Reported measurements

Mn3NiN (Pm-3m, 5 atoms per cell, 295 K) by measurement -> cell volume 58.68 Å³, or 11.74 Å³ per atom
Nb5GaSn2 (I4/mcm, 32 atoms per cell) by measurement -> cell volume 580.2 Å³, or 18.13 Å³ per atom
LiInTe2 (I-42d, Z = 4) by measurement -> cell volume 510 Å³, or 31.88 Å³ per atom
Nd3Fe3Sb7 (P63/m, Z = 2, 293 K) by measurement -> cell volume 629.5 Å³, or 24.21 Å³ per atom
RhPb2F7 (P21/c, Z = 4, diffraction) by measurement -> cell volume 583 Å³, or 14.57 Å³ per atom
ThO2 (fluorite, Fm-3m, 12 atoms per cell, 298 K) by measurement -> cell volume 175.6 Å³, or 14.63 Å³ per atom
Ta3Ni2AlC (η-carbide type, Fd-3m, Z = 16) by measurement -> cell volume 1517 Å³, or 13.54 Å³ per atom
NaMgF3 (Pnma, 20 atoms per cell, 175 K, diffraction) by measurement -> cell volume 224 Å³, or 11.20 Å³ per atom
La3HfBi5 (P63/mcm, 18 atoms per cell, 293 K, diffraction) by measurement -> cell volume 535.9 Å³, or 29.77 Å³ per atom
Zn2SnO4 (alloy, Fd-3m, Z = 8) by measurement -> cell volume 651.7 Å³, or 11.64 Å³ per atom
SmCoO3 (Pnma, Z = 4, diffraction) by measurement -> cell volume 211.9 Å³, or 10.59 Å³ per atom
LiBH8C4O3F4 (P212121, 84 atoms per cell, 110 K, diffraction) by measurement -> cell volume 810.8 Å³, or 9.65 Å³ per atom
CuC4N10H10Cl2 (P-1, 27 atoms per cell, 295 K, diffraction) by measurement -> cell volume 282.8 Å³, or 10.47 Å³ per atom
RbCdC3S3N3 (P21/c, Z = 4, diffraction) by measurement -> cell volume 953.3 Å³, or 21.67 Å³ per atom
C45H27EuO6 (R3, hexagonal axes, 237 atoms per cell, 298 K, diffraction) by measurement -> cell volume 2539 Å³, or 10.71 Å³ per atom
KH11C5O8S (P21, 52 atoms per cell, 140 K, diffraction) by measurement -> cell volume 461.2 Å³, or 8.87 Å³ per atom